Simulation summary

With PBEsol, we obtain for monoclinic Ca₆SeTe₃S₂ (space group C2) an average volume per atom of 27 Å³ per atom. With PBEsol, we obtain for SnGeSe4 (space group P-42c) (remark: without LO-TO splitting) a top zone-centre optical mode of 305 cm-1. Calculations on the (10-13) surface of 1T-SnSe2 (space group P-3m1) (ending in Se over Se, Sn and Se) with r2SCAN+rVV10 yield a surface formation energy of 0.3 J/m^2. Calculations on rhombohedral Ir₃PaBa₄O₁₂ (space group R3̄m) with r2SCAN yield a theoretical smallest valence-to-conduction band separation at the same k-point of 0.94 eV and a bandgap calculated with spin–orbit coupling (SOC) of 0.81 eV. With r2SCAN, we obtain for Sr2MgSn6 (space group P-3m1) a nearest-neighbour Mg–Sn distance of 3.02 Å and a nearest-neighbour Sr–Sn distance of 3.57 Å. Calculations on tetragonal Pd₆MnMg (space group I4mm) with r2SCAN yield a theoretical E_gap of 0.0 eV. With r2SCAN, we obtain for triclinic CuAgCa₂F₈ (space group P1̄) a one-dimensional rms displacement of Ag atoms at 0 K of 0.040 Å, a one-dimensional rms displacement of Ca atoms at 0 K of 0.048 Å, a one-dimensional rms displacement of Cu atoms at 0 K of 0.046 Å and a one-dimensional rms displacement of F atoms at 0 K of 0.064 Å. With r2SCAN+rVV10, we obtain for hexagonal HoPrH₂Br₄ (space group P6̄m2) a hole effective mass in the ab plane of 2.4 mₑ and a hole effective mass along c of 5.5 mₑ. Calculations on P as a dilute alloying solute in full-Heusler AlFeCo₂ with r2SCAN (remark: it replaces Al; with a chemical potential of -1.12 eV for the replaced atom) yield a solution energy E_sol (elemental solute reference) of -1.30 eV. With r2SCAN+U, we obtain for triclinic CoAs₂Te₂O₁₀ (space group P1̄) a mean Co spin moment together with the spin it induces in its surroundings of 3 μB. With r2SCAN + SOC, we obtain for omeiite (OsAs₂) (remark: The undoped crystal's own electrons and holes change the coefficient by 10 μV/K or more up to 10¹⁸ per cm³ at 600 K and up to 10¹⁹ at 900 K, and the second set's often at heavier doping and lower temperature too. Those values, of which some even have their sign reversed, hang on the gap, and on giving electrons and holes the same relaxation time. r2SCAN usually makes a gap too narrow. HSE06 gives these bands a gap of 1.20 eV) a thermoelectric power of the undoped crystal parallel to the a axis at 600 K of -132 uV/K, a thermoelectric power of the undoped crystal parallel to the a axis at 900 K of -122 uV/K, a Seebeck coefficient Sb of the undoped material at 600 K of -155 uV/K, a Seebeck coefficient Sb of the undoped material at 900 K of -165 uV/K, a Sc (undoped, 600 K) of -314 uV/K and a Sc (undoped, 900 K) of -294 uV/K. With r2SCAN+rVV10, we obtain for 1L-PbI₂ in contact with Os(0001) (remark: the sheet didn't stay whole) an unrelaxed work of adhesion of 1.165 J/m^2, a vertical separation dz at the interface of 2.667 Å, a work function Φ of the contact of 5.431 eV and a VL shift on addition of the two-dimensional layer of -1.099 eV. Calculations on triclinic AgScCr₂O₈·2H₂O (space group P1̄) with r2SCAN yield a B/G of 2.64, a longitudinal sound velocity of 4.75 km s⁻¹, a vt of 2.38 km s⁻¹, an average sound velocity of 2.67 km s⁻¹, a characteristic Debye temperature Θ of 356 K and an amorphous limit of the lattice thermal conductivity of 1.1 W/(m K). With r2SCAN, we obtain for orthorhombic Mo₃ScB₄ (space group Amm2) a CIE 1976 lightness of 78, a CIELAB a* of 3, a colour coordinate b* of 4 and a colour coordinate C* (CIELAB) of 5. With r2SCAN, we obtain for monoclinic Bi₄CuFe₃Te₄ (space group Pm) (remark: not the ground state) a density of electronic states g(E) within roughly 0.4 eV on either side of the Fermi level of 0.442 states/eV per atom, a spin polarization near the Fermi level of -61.61 % and a highest spin magnetic moment among all atomic sites of 3.120 μB. Calculations on orthorhombic GaCuV₂ (space group Pmmm) with r2SCAN yield a gallium 4p occupation number per atom of 2.6 and an occupied Ga 4p band center relative to the Fermi level of -3.51 eV. With PBEsol, we obtain for orthorhombic Ti₂ZrBa₃O₉ (space group Amm2) ((001) biaxial strain, ε = -1%) an elastic strain energy of 3.289 meV atom⁻¹ and a mean in-plane stress σ∥ (positive = tensile) of -3.651 GPa. With r2SCAN+rVV10, we obtain for tetragonal RuSrP (space group P4/nmm) a Ru quadrupolar coupling magnitude of 55.1 MHz, a highest Ru NQR frequency of 16.5 MHz, a main component Vzz of the EFG tensor at P of -1.06 ×10²¹ V/m² and a P quadrupolar asymmetry parameter ηQ of 0.00. Calculations on Si on Ga's site in Ga4TiO8 (space group C2/m) (site 4i at 0.46 0 0.29) with r2SCAN with HSE06 band edges (remark: further charges may be stable) yield a ZPL position for hole capture by a center of charge 0 of 3.49 eV, a structural relaxation energy after a defect of charge 0 captures a hole of 0.89 eV, a mean energy of the phonons coupled to hole capture by a centre of charge 0 of 76 meV, a lower bound on the electron–phonon coupling strength (Huang–Rhys S) for hole capture at defect charge 0 of 11.6, a crossing-point barrier for nonradiative multiphonon hole capture by the center in charge state 0 of 1.90 eV and an emission peak energy for radiative hole capture in charge state 0 of 2.60 eV. With PBEsol + SOC, we obtain for tetragonal Sn₂CuZr (space group P4/nmm) a square root of the mean-square Fermi velocity of 0.51 ×10⁶ m/s, a ħω_ln of 12 meV, an α²F(ω)/ω-weighted RMS phonon energy of 15 meV, a λ⟨ω²⟩ of 110 meV², a phonon energy at 50% of the integrated e-ph coupling strength λ of 13 meV and a maximum phonon energy of 27 meV. Calculations on ZrNBr on MoS2 with r2SCAN+rVV10 with HSE06 band edges (remark: this method failed a lab check: barrier for holes) yield a valence band offset ΔEv (positive if lower in the top layer) of 0.750 eV. With r2SCAN, we obtain for tetragonal TaScPtO₆ (space group P4₂nm) a me* of 0.71 mₑ. Calculations on SrLaPd2Sb2 (space group P-3m1) with r2SCAN+rVV10 yield an E_f of -1.1 eV/atom. Calculations on NaCdPO4 (space group Pnma) with r2SCAN yield a stiffness matrix element C11 of 118 GPa, a stiffness matrix element C12 of 71.5 GPa, a stiffness matrix element C13 of 63.0 GPa, a stiffness matrix element C22 of 145 GPa, a stiffness matrix element C23 of 58.6 GPa and a stiffness matrix element C33 of 141 GPa. With LAK, we obtain for cubic GaPtZrLi (space group F4̄3m) ((001) biaxial strain, ε = +4.5%) a theoretical direct band gap of 1.829 eV. With r2SCAN + SOC, we obtain for electrons in Mg3TeO6 (space group R-3) a Seebeck coefficient at 300 K and a carrier concentration of 1e+18 cm⁻³ of -389 uV/K, a Seebeck coefficient at 300 K and a carrier concentration of 1e+19 cm⁻³ of -200 uV/K and a Seebeck coefficient at 300 K and a carrier concentration of 1e+20 cm⁻³ of -62 uV/K. Calculations on the (112̄0) surface plane of rhombohedral BN with r2SCAN yield a surface formation energy of 3.8 J/m^2. Calculations on hexagonal Pt₃BiO₈ (space group P6₃mc) with r2SCAN (remark: metallic, and in good metals electrons carry most of the heat) yield a B/G of 2.46, a longitudinal sound velocity of 4.03 km s⁻¹, a vt of 2.07 km s⁻¹, an average sound velocity of 2.32 km s⁻¹, a characteristic Debye temperature Θ of 290 K and an amorphous limit of the lattice thermal conductivity of 0.80 W/(m K). Calculations on monoclinic C₁₀H₁₆N₄O₅ (space group C2/c) with r2SCAN+rVV10 yield a density-of-states mass of conduction electrons of 15 mₑ, an effective density of states at the conduction band edge at 300 K of 1.4e+21 per cm³, a spacing of the two lowest CBs of 0.00 eV, a hole effective mass of 3.7 mₑ, a density of states effective mass of holes of 7.5 mₑ and a hole effective density of states (Nv) at 300 K of 5.1e+20 per cm³. Calculations on cubic AlN (space group F4̄3m) ((001) biaxial strain, ε = -1%) with HSE06 yield a theoretical direct band gap of 5.634 eV. In experiments on AlN (F-43m), the smallest direct gap is 5.93 eV (film, spectroscopic ellipsometry). With r2SCAN, we obtain for cubic AlFe₄Ti (space group F4̄3m) a Re εr at 633 nm wavelength of -2.0 and an imaginary part of the relative permittivity at 633 nm of 26. Calculations on monoclinic PdSrP₆ (space group C2/m) with PBEsol yield an average volume per atom of 21 Å³ per atom.